DFT results

| Compound | Space group | Case | Functional | Remark | Result | experiment |
|---|---|---|---|---|---|---|
| CsVIO$_{6}$ | #149 | - | r2SCAN | - | atomic volume 17.2 Å3/atom | - |
| Zr$_{2}$N$_{2}$O | #139 | - | PBEsol | - | Δn (n$_{e}$ − n$_{o}$) -0.450 | - |
| AgCuAl$_{2}$ intermetallic | #139 | at the lattice parameters of AgCuZn$_{2}$ | HSE06 | - | density of electronic states g(E) within roughly 0.2 eV on either side of the Fermi level 0.308 states/eV per atom; mean magnitude of the group velocity on the Fermi surface 9.296 10⁵ m/s | - |
| Sc$_{3}$Cu$_{2}$Zn intermetallic | #164 | - | r2SCAN | - | density of states at the Fermi level 0.63 per eV per atom | - |
| MgIn$_{3}$Sn$_{3}$ intermetallic | #148 | - | r2SCAN | - | real permittivity ε′ at 633 nm -42; optical dielectric constant (imaginary part, 633 nm) 23 | - |
| rock-salt yttrium monosulphide | #225 | - | BLYP | - | elastic constant C$_{33}$ 196 GPa; elastic constant C$_{44}$ 21.5 GPa; elastic constant C$_{66}$ 21.5 GPa | C44 30 GPa |
| β-iron disilicide | - | - | r2SCAN | - | theoretical density 5.08 g/cm3; formation energy ΔE$_{cp}$ relative to the most competing phases -98 meV/atom; atomization energy per atom 4.95 eV/atom | density 4.94 g/cm³ (298 K, X-ray density) |
| NaSmTe2 | R-3m | - | r²SCAN and r²SCAN+rVV10 | - | static k value 14.8 | - |
| beryllium titanium nitride (BeTiN$_{2}$) | #156 | - | r2SCAN | - | formation energy -1.43 eV/atom | - |
| Ca5Po4Se | Immm | - | r²SCAN shifted to the HSE06 gap+SOC | - | computed onset energy in excess of the band gap E$_{g}$ 1.07 eV; direct absorption edge (α = 10 μm⁻¹) 2.73 eV; optical absorption coefficient for vertical transitions at a wavelength of 589 nm 0.18 per μm; ideal solar cell efficiency for a 0.5 μm thick absorber with direct absorption only 8.7 % | - |
| K2Y2US6 | C2/m | - | r²SCAN+rVV10 | - | conduction-band density-of-states effective mass 14 m_e; effective density of states for electrons at T = 300 K 1.3e+21 per cm³; energy separation to the next conduction band of the same spin 0.19 eV; m$_{dh}$* 23 m_e; valence-band effective DOS at 300 K 2.8e+21 per cm³; energy separation to the next valence band of the same spin 0.01 eV | - |
| AgSb$_{5}$O$_{13}$ | #63 | T = 300 K | r2SCAN | - | phononic part of the thermal conductivity for heat flow along the crystallographic a axis 4.1 W m-1 K-1; b-direction phonon thermal conductivity k$_{ph}$ 3.0 W m-1 K-1; c-axis phonon thermal conductivity k$_{ph}$ 2.2 W m-1 K-1 | - |
| chromium manganese arsenide (CrMnAs$_{2}$) | #51 | - | r2SCAN | - | mean Bader charge on chromium atoms 0.98 e; mean Bader charge on manganese atoms 0.93 e; mean Bader charge on arsenic atoms -0.96 e | - |
| Zr$_{2}$Pd$_{2}$Ag intermetallic | #127 | - | r2SCAN | - | atomic volume 18.8 Å3/atom | - |
| yttrium copper selenide (YCuSe$_{2}$) | #10 | yttrium-on-copper antisite defect ($\mathrm{Y_{Cu}}$) | r²SCAN with HSE06 band edges | further charges may be stable | 300 K emission peak width (FWHM) for capture of a VBM hole by the +1 charge state 0.23 eV | - |
| Ni8AlAs2 | Immm | - | r2SCAN | - | real permittivity ε′ at 633 nm -7.1; optical dielectric constant (imaginary part, 633 nm) 17 | - |
| CaCu$_{2}$Zn$_{10}$ intermetallic | #69 | - | r2SCAN | - | optical absorption per unit volume of a small spherical particle in water between 400 and 700 nm 12 μm²/μm³; optical absorption per unit volume of a small spherical particle in water between 700 and 1350 nm 2.8 μm²/μm³ | - |
| La$_{2}$Fe$_{3}$Sn$_{5}$ intermetallic | #51 | - | r2SCAN | - | computed band gap 0.00 eV | - |
| IGZO | #160 | iridium on the indium site ($\mathrm{Ir_{In}}$), optimal growth conditions for forming the defect | r²SCAN with HSE06 band edges | - | formation energy at the VBM for charge state +3 -2.67 eV; formation energy at the VBM for charge state +2 -2.27 eV; formation energy at the VBM for charge state +1 -1.24 eV; formation energy at the VBM for charge state 0 0.70 eV | - |
| La$_{2}$Pd$_{2}$SbAs | #187 | - | r2SCAN | - | mean Bader charge on lanthanum atoms 1.64 e; mean Bader charge on palladium atoms -0.76 e; mean Bader charge on antimony atoms -0.74 e; mean Bader charge on arsenic atoms -1.04 e | - |
| La$_{6}$As$_{5}$Te | #12 | - | r²SCAN+rVV10 | - | atomic volume 30.1 Å3/atom | - |
| wurtzite magnesium telluride | #186 | - | r²SCAN+rVV10 | - | phononic thermal conductivity κ$_{ph}$ parallel to the crystallographic a axis at 300 K from the BTE at the r2SCAN level 12.61 W m-1 K-1; κ$_{L}$ along b at 300 K (r2SCAN, phonon BTE) 12.61 W m-1 K-1; lattice thermal conductivity along the c axis at 300 K (BTE, r2SCAN) 15.10 W m-1 K-1; MFP below which phonons contribute 50% of κ$_{lat}$ at 300 K (r²SCAN, BTE) 105.9 nm; average lattice thermal conductivity κ$_{L}$ at 300 K without isotope scattering (Boltzmann transport equation, r2SCAN) 14.02 W m-1 K-1; four-phonon scattering rate of heat-carrying phonons normalized to their total rate at 300 K (Boltzmann equation, r2SCAN functional) 20.9 % | - |
| Nb$_{3}$Pd$_{2}$Cu intermetallic | #123 | - | r2SCAN | - | hyperbolic bandwidth 0.00 eV; interband ε$_{2}$ averaged over 800–2500 nm 55 | - |
| BaCaMg intermetallic | #107 | - | r2SCAN | - | net magnetic moment μ 0.04 μ_B/atom | - |